How well do first-principles methods describe Na2Te (Fm-3m)?

Volume: expt.: 32.42 Å³/atom (diffraction); 32.60 Å³/atom (diffraction) | calculated: r2SCAN meta-GGA 32.14 Å³/atom; r2SCAN+rVV10 31.61 Å³/atom; DFT-LDA 30.01 Å³/atom; HSE06+D3 29.46 Å³/atom; MACE-MPA-0 (machine-learned potential) 32.42 Å³/atom; rVV10 32.4 Å³/atom; PBE0 32.14 Å³/atom; HSE06 hybrid DFT 32.14 Å³/atom; GGA-PBE 32.86 Å³/atom; MS2 31.75 Å³/atom; WC 32.1 Å³/atom; PET-OMat (a learned potential that was trained on PBE), at its own relaxed structure and not DFT's 32.89 Å³/atom; vdW-DF-cx 32.7 Å³/atom; optB86b-vdW 32.12 Å³/atom
Formation energy: expt.: -343.2 kJ/mol, or -1.186 eV/atom (formation enthalpy); -351.3 kJ/mol, or -1.214 eV/atom (formation enthalpy, 298 K); -84 kcal/mol, or -1.21 eV/atom (formation enthalpy, 298 K) | calculated: PET-OMATPES (a learned potential that was trained on r2SCAN), at its own relaxed structure and not DFT's -1.142 eV/atom; r2SCAN meta-GGA -1.128 eV/atom; DFT-LDA -0.928 eV/atom; vdW-DF2 -1.06 eV/atom; r2SCAN+D4 -1.112 eV/atom; RPA, on the r2SCAN+rVV10 structure -1.16 eV/atom; GGA-PBEsol -0.9 eV/atom; PBE0 -1.075 eV/atom; HSE06 hybrid DFT -1.059 eV/atom; PBE+D3 -0.927 eV/atom; HSEsol -1.044 eV/atom; rVV10 -0.95 eV/atom; GGA-PBE -0.939 eV/atom; r2SCAN0 -1.193 eV/atom
Density: expt.: 2.9 g/cm³ | calculated: DFT-LDA 3.197 g/cm³; GGA-PBE 2.92 g/cm³; r2SCANh 2.99 g/cm³; r2SCAN+rVV10 3.04 g/cm³; GGA-PBEsol 3.022 g/cm³; r2SCAN meta-GGA 2.99 g/cm³; HSE06 hybrid DFT 2.99 g/cm³
Lattice constant a: expt.: 7.329 Å (antifluorite) | calculated: r2SCAN meta-GGA 7.278 Å; rVV10 7.298 Å; optB88-vdW 7.277 Å; AM05 7.313 Å; HSE06+D3 7.071 Å; PBE0 7.279 Å; HSE06 hybrid DFT 7.279 Å; RPBE 7.456 Å; r2SCAN+D4 7.26 Å; DFT-LDA 7.112 Å; vdW-DF-cx 7.321 Å; r2SCAN+D3 7.207 Å; GGA-PBE 7.326 Å; GGA-PBEsol 7.252 Å
Heat capacity at 300 K: expt.: 77.3 J/(mol K) (heat capacity, C1 type, 298.15 K) | calculated: GGA-PBEsol 74.88 J/(K mol Na2Te); PET-OMAD-S (machine-learned potential) 76.38 J/(K mol Na2Te); DFT-LDA 74.34 J/(K mol Na2Te)
Cohesive energy: expt.: 2.52 eV per atom (heats of formation) | calculated: r2SCAN+rVV10 2.69 eV/atom; r2SCAN meta-GGA 2.6 eV/atom; GGA-PBE 2.47 eV/atom; diffusion Monte Carlo, on the r2SCAN+rVV10 structure 2.69 eV/atom; RPA, on the r2SCAN+rVV10 structure 2.57 eV/atom; diffusion Monte Carlo on cohesion (with LDA's fixed nodes) 2.69 eV/atom; AFQMC, on the r2SCAN+rVV10 structure 2.67 eV/atom